TiNbAlC (space group P-6m2)
functional: SevenNet-l3i5 (machine-learned potential)
lowest ω_opt(Γ) (< 0 if imaginary): 65.62 cm⁻¹

potassium nickel oxide (K2NiO2) (space group Immm, No. 71)
functional: r2SCAN+rVV10
bulk modulus B: 73 GPa

yttrium zinc phosphide (Y2Zn3P4) (space group P21/m, No. 11)
functional: r²SCAN
enthalpy of formation: -0.96 eV per atom

O4 Si1 Ti1 (space group I-4m2, No. 119), +1.2% uniaxial strain along [110]
functional: PBEsol
lowest ω_opt(Γ) (< 0 if imaginary): 240.6 cm⁻¹
mean κ_lat (T = 300 K): 21.91 W m-1 K-1
phonon thermal conductivity κph in the plane normal to c at room temperature: 21.88 W m-1 K-1
lattice contribution to the c-axis thermal conductivity at room temperature: 21.95 W m-1 K-1
isotopically pure lattice thermal conductivity κ_pure at room temperature, averaged over x, y and z: 22.04 W m-1 K-1

tantalum vanadium carbide (Ta4VC5) (space group I4/m, No. 87)
functional: r2SCAN+rVV10
largest atomic magnetic moment: 1.11 μB
net magnetization: 0.00 T
magnitude of the spin polarization at the Fermi level: 0.0 %
FM stabilisation energy against the most favourable competing order: -46 meV per magnetic atom

intermetallic La2Au2ZnSn (space group Pmc21, No. 26)
functional: r²SCAN
calculated density: 9.59 g/cm^3
energy relative to competing phases: 13 meV per atom
cohesive energy per atom: 4.07 eV per atom
D(EF): 0.40 per eV per atom

thiospinel NiFe2S4
functional: r²SCAN
calculated density: 4.75 g/cm^3
energy relative to competing phases: 62 meV per atom
cohesive energy per atom: 4.16 eV per atom
D(EF): 0.39 per eV per atom

orthorhombic InS (space group Pnnm)
functional: an optimally tuned hybrid with spin-orbit coupling
calculated Eg: 1.91 eV
measured: band gap 1.9 eV (orthorhombic)

sodium telluride (Na2Te) (space group Fm-3m, No. 225)
functional: PBEsol
bulk modulus B: 20 GPa

Ba (space group Fm-3m, No. 225)
functional: r²SCAN
density of states within about 0.2 eV of the Fermi energy: 1.475 states/eV per atom
average Fermi velocity: 2.172 10⁵ m/s
direction-averaged ωp: 1.947 eV
product of resistivity and electron mean free path, averaged over directions: 39.65 10⁻¹⁶ Ω m²

intermetallic ThIr3(221) surface (space group Pm-3m, No. 221)
functional: PBE
surface energy γ: 1.56 J m-2

Bi3 La2 Sb1 Y2 (space group P4/mmm, No. 123), 1 + 1 superlattice
functional: rVV10
remark: doubtful: it includes the strain energy of another functional's geometry
enthalpy of formation: -0.99 eV per atom

molybdenum fluoride (MoF3) (space group Pnma, No. 62), transition: Néel
functional: r2SCAN linear response, Monte Carlo
Néel temperature from linear-response theory: 136 K
measured: MoF3 (rhombohedral VF3 type): Néel temperature 185 K

intermetallic Nb3Bi2 (space group R-3m, No. 166)
functional: r²SCAN
enthalpy of formation: 0.01 eV per atom

intermetallic CoPt(11-20) surface (space group R-3m, No. 166), 8.0 Å film
functional: LDA
⟨dNN⟩: 2.479 Å
slab thickness between the outermost nuclei: 6.579 Å
closest atom–atom distance: 2.388 Å

strontium gallium tin hydride (SrGaSnH) (space group P3m1, No. 156), +4.5% uniaxial strain along [0001]
functional: PBE+D3
atomic volume: 22.9 Å³/atom
measured: unstrained SrGaSnH (P3m1): volume 22.59 Å³/atom (diffraction)

potassium cobalt palladium fluoride (K2CoPdF6) (space group P4/m, No. 83)
functional: r2SCAN+U
net spin moment: 0.00 μB per atom

cryolite-type Na3FeF6
functional: r2SCAN+U
maximum altermagnetic splitting ΔE_max: 0.02 eV
avg. altermagnetic splitting ΔE_avg: 0.006 eV
altermagnetic (AM) stabilisation energy ΔE = min(E_non-AM) − min(EAM): 0.0 meV per magnetic atom

potassium silver niobium oxide (K2AgNbO4) (space group Amm2, No. 38)
functional: r²SCAN
atomic volume: 16.1 Å³/atom

rock salt NaBr (space group Fm-3m, No. 225), +3% biaxial strain in the (111) plane
functional: PBEsol+D3(BJ)
strain energy: 4.612 meV per atom
direction-averaged in-plane stress σip (positive for tension): 1.036 GPa

A15 Mo3Si (space group Pm-3n)
functional: LDA
atomic volume: 14.1 Å³/atom
measured: volume 14.61 Å³/atom (diffraction)

GdZnAl (space group P63/mmc)
functional: r²SCAN
net spin moment: 2.53 μB per atom

intermetallic Ta5VRu2 (space group I4/mmm, No. 139)
functional: r2SCAN+rVV10
net spin moment: 0.00 μB per atom

Pb3 S1 Se2 (space group Immm, No. 71), +1.2% biaxial strain in the (001) plane
functional: PW91
calculated Eg: 0.44 eV